When SnZr2O5 [P21/c] is calculated with r²SCAN, the ΔE_f is -3.14 eV/atom.
When In2ZnSe4 [Amm2] is calculated with r²SCAN, the ΔE_f is -0.72 eV/atom.
We ran r²SCAN+D4 on (C2N2SCl2)(Cl2) [P-1] and found that its ΔE_f is 0.01 eV/atom.
We ran r²SCAN on LaInMo2O8 [P4/nnc] and found that its ΔE_f is -2.40 eV/atom.
We ran GGA-PBEsol on WTiGe [R3m] and found that its ΔE_f is 0.09 eV/atom.
When TiMoB4 [Pmmm] is calculated with r²SCAN, the ΔE_f is -0.73 eV/atom.
When Zn3MgNa4As4 [I-42m] is calculated with GGA-PBEsol, the ΔE_f is -0.46 eV/atom.
When CsVO2 [Pnma] is calculated with r²SCAN+U, the ΔE_f is -2.13 eV/atom.
When AuK2Cs3Sb2 [P63/mmc] is calculated with r²SCAN+rVV10, the ΔE_f is -0.56 eV/atom.
We ran GGA-PBE on Zn2CdSe2Te [P3m1] and found that its ΔE_f is -0.59 eV/atom.
When Rb2HgO2 [I4/mmm] is calculated with GGA-PBEsol, the ΔE_f is -1.08 eV/atom.
When BiTlO2Cl2 [Pmma] (no spin) is calculated with optB86b-vdW, the ΔE_f is -1.05 eV/atom.
We ran r²SCAN on NbSiP [P4/nmm] and found that its ΔE_f is -0.72 eV/atom.
When Cd2K2Si2O7 [P-31m] is calculated with r²SCAN, the ΔE_f is -2.30 eV/atom.
We ran r²SCANh on CaAlSiH [P3m1] and found that its ΔE_f is -0.47 eV/atom.
When Mn2GeO5 [C2/c] is calculated with r²SCAN, the ΔE_f is -1.92 eV/atom.
When CoB2 [Fm-3m] is calculated with GGA-PBE, the ΔE_f is 0.37 eV/atom.
Experimentally, HfPt (phase not stated) has a formation enthalpy of -1.175 eV/atom (crystal structure not reported). We ran r²SCAN on HfPt [Pnma] and found that its ΔE_f is -1.20 eV/atom.
We ran r²SCAN on BiPb3Ni4Zr4 [I-42m] and found that its ΔE_f is -0.48 eV/atom.
When NbSrO3 [Fd-3m] is calculated with r²SCAN, the ΔE_f is -2.87 eV/atom.
When NiNaKF4 [P4/mmm] is calculated with PBE+U, the ΔE_f is -2.70 eV/atom.
In experiments on P2TeO7 (phase not stated), the formation enthalpy is -1.9961 eV/atom (298 K). When P2TeO7 [P-1] is calculated with r²SCAN+rVV10, the ΔE_f is -1.95 eV/atom.
We ran LDA on CuLaSi3 [I4mm] and found that its ΔE_f is -0.49 eV/atom.
Experimentally, BaO (NaCl type, Fm-3m) has a formation enthalpy of -553.5 kJ/mol (298 K). We ran r²SCAN on BaO [R3m] and found that its ΔE_f is -2.71 eV/atom.
We ran GGA-PBEsol on Rh2Ru2NdB4 [P-4] and found that its ΔE_f is -0.54 eV/atom.
We ran GGA-PBE on BaPbZrNbO6 [Pmm2] and found that its ΔE_f is -2.79 eV/atom.
We ran GGA-PBE on InAg2Dy [Fm-3m] and found that its ΔE_f is -0.38 eV/atom.
We ran r²SCAN on Pb2AuLa [P4/nmm] and found that its ΔE_f is -0.58 eV/atom.
When TaNiSr4O8 [Imma] is calculated with r²SCAN+U, the ΔE_f is -2.91 eV/atom.
We ran GGA-PBE on AlIn2P3 [I-4m2] and found that its ΔE_f is -0.36 eV/atom.
In the lab, NpNa4O5 (I4/m) shows a formation enthalpy of -2300 kJ/mol (298.15 K, solution calorimetry). When NpNa4O5 [I4/m] is calculated with r²SCAN, the ΔE_f is -2.44 eV/atom.
We ran r²SCAN on TlOCl [P4/nmm] and found that its ΔE_f is -0.73 eV/atom.